When C_{N} in Zn4P6N12Se (space group I-43m, No. 217) (1 in 24) is calculated with r2SCAN+D3(BJ), the calculated widest gap near the Fermi level is 2.917 eV and the calculated gap between filled and empty levels is 1.545 eV.
We ran HSE06 on Ga7P6As (space group R3, No. 146) and found that its calculated widest gap near the Fermi level is 2.242 eV and its calculated gap between filled and empty levels is 2.242 eV.
When Zn substituting for Cu in NaCuHf2Se5 (space group P21/m) (1 in 4) is calculated with PBEsol, the calculated widest gap near the Fermi level is 0.399 eV and the calculated gap between filled and empty levels is 0.000 eV.
We ran HSE06 on Cd2Pb2SSe3 (space group P1, No. 1) and found that its calculated widest gap near the Fermi level is 1.925 eV and its calculated gap between filled and empty levels is 1.925 eV.
We ran r2SCAN on MnRh2S4 (space group I41/amd) and found that its calculated widest gap near the Fermi level is 0.911 eV and its calculated gap between filled and empty levels is 0.911 eV.
When Ag substituting for Sc in wolframite-type ScNbO4 (space group P2/c) (1 in 4) is calculated with PBEsol, the calculated widest gap near the Fermi level is 2.244 eV and the calculated gap between filled and empty levels is 0.059 eV. In experiments on undoped ScNbO4 (monoclinic wolframite-type, P2/c), the band gap is 4.8 eV (powder, UV-vis diffuse reflectance).
We ran DD-PBE0 on wolframite indium tantalate (space group P2/c, No. 13) and found that its calculated widest gap near the Fermi level is 5.832 eV and its calculated gap between filled and empty levels is 5.832 eV.
We ran HSE06 on Al substituting for Sn in Sn2Si5Ge7 (space group I-4m2) (1 in 4) and found that its calculated widest gap near the Fermi level is 0.421 eV and its calculated gap between filled and empty levels is 0.000 eV.